{"formula": "In2AlSb2As", "sg": "I-4m2", "xc": "DFT-LDA", "remark": "doubtful: the gap is so narrow that the bands may be crossed or inverted", "calculated smallest direct gap [eV]": 0.109}
{"formula": "yttrium niobate", "sg": "P2/c", "case": "(0 0 1) surface plane, 5.3 Å film", "xc": "DFT (PBE)", "calculated smallest direct gap [eV]": 4.132, "measured": "bulk YNbO4 (monoclinic fergusonite, C2/c): band gap = 4.55 eV (powder, UV-vis diffuse reflectance)"}
{"formula": "Si3CO8", "sg": "C2", "xc": "HSE06@PBE", "calculated smallest direct gap [eV]": 7.863}
{"formula": "Pb2GeSiO8", "sg": "Cmm2", "case": "on the lattice of Sn2GeSiO8", "xc": "DFT-LDA", "calculated smallest direct gap [eV]": 0.445}
{"formula": "wurtzite boron phosphide", "sg": "P6_3mc", "xc": "DFT (PBEsol)", "calculated smallest direct gap [eV]": 2.690, "measured": "BP (F-43m): smallest direct gap = 4.25 eV (film, photo- and electroreflectance)"}
{"formula": "cubic lithium antimonide", "xc": "DFT (PBEsol)", "calculated smallest direct gap [eV]": 2.452, "measured": "Li3Sb (Fm-3m): smallest direct gap = 3.1 eV (film, optical)"}
{"formula": "ordered AlAs0.8Sb0.2", "sg": "I-4m2", "xc": "HSE06 hybrid DFT", "calculated smallest direct gap [eV]": 1.916}
{"formula": "wurtzite zinc oxide", "sg": "P6_3mc", "case": "+1.6% biaxial strain in the (0001) plane, other dimensions held", "xc": "PBE0@PBE", "calculated smallest direct gap [eV]": 3.224, "measured": "unstrained ZnO (P63mc): band gap = 3.2 eV (bulk)"}
{"formula": "ordered In0.5Al0.5P", "sg": "P3m1", "case": "-4.5% biaxial strain in the (0001) plane, other dimensions held", "xc": "B3LYP", "calculated smallest direct gap [eV]": 2.993, "measured": "In0.5Al0.5P (alloy, F-43m): smallest direct gap = 2.69 eV (film, 5 K)"}
{"formula": "antifluorite sodium selenide", "case": "-1.5% uniaxial strain along [001]", "xc": "GW (G0W0@PBE)", "calculated smallest direct gap [eV]": 3.639}
{"formula": "hexagonal lanthanum oxide", "sg": "P-3m1", "case": "+1.5% biaxial strain in the (0001) plane", "xc": "DFT (PBEsol)", "calculated smallest direct gap [eV]": 3.883, "measured": "La2O3 (C-form, Ia-3): optical gap = 5.6 eV (film, onset of strong absorption, UV absorption edge)"}
{"formula": "ordered CdS0.5Te0.5", "sg": "P3m1", "case": "+4.5% biaxial strain in the (0001) plane", "xc": "B3LYP", "calculated smallest direct gap [eV]": 1.358}